Computed values

We ran r2SCAN with HSE06 band edges on a Mg monovacancy in AgMg2GaS4 in I-42m and found that its zero phonon line (electron capture at charge -1) is 1.69 eV, its relaxation energy (electron capture at charge -1) is 0.36 eV, its mean phonon energy (electron capture at charge -1) is 35 meV, its lower bound on the Huang Rhys factor (electron capture at charge -1) is 10.2, its classical barrier to nonradiative capture (electron capture at charge -1) is 1.26 eV and its emission peak if radiative (electron capture at charge -1) is 1.34 eV.
When V2SiO5 in I4_1/amd is calculated with HSE06, the largest atomic moment is 1.49 μB, the magnetisation is 0.00 T and the lead of parallel spins over the best other order is -119 meV per magnetic atom.
We ran HSE06 on a N dopant on an O site in Na2BeB2O5 in C2/c (Wyckoff position 4e at (0, 0.43, 0.25)) and found that its transition level above valence band (+3/+1) is 0.08 eV, its transition level below conduction band (+3/+1) is 6.69 eV, its transition level above valence band (+1/0) is 1.05 eV, its transition level below conduction band (+1/0) is 5.71 eV, its transition level above valence band (0/-1) is 3.24 eV and its transition level below conduction band (0/-1) is 3.52 eV.
When C11H19NO4 in P1 is calculated with r2SCAN+rVV10, the formation energy is -0.37 eV/atom.
When N vacancy in BeAl2SiN4 in I-42m is calculated with HSE06, the transition level above valence band (+3/+2) is 0.81 eV, the transition level below conduction band (+3/+2) is 3.88 eV, the transition level above valence band (+2/+1) is 0.92 eV, the transition level below conduction band (+2/+1) is 3.77 eV, the transition level above valence band (+1/0) is 4.16 eV and the transition level below conduction band (+1/0) is 0.53 eV.
When NdFeO3 in Pnma (on the r2SCAN+U structure) is calculated with r2SCAN+U with independent particles and HSE06's gap, where absorption reaches 1 per μm (remark: 4f levels left out), the theoretical optical gap is 3.76 eV. Measurements on it find an optical gap of 2.06 eV (orthorhombic).
When GdIr2 in Fd-3m is calculated with PBE0, the formation energy is -0.82 eV/atom. When it is measured, the formation enthalpy is -210 kJ/mol (powder, direct synthesis calorimetry).
We ran r2SCAN on the (110) surface of FeIr3 in Pm-3m and found that its work function is 4.84 eV.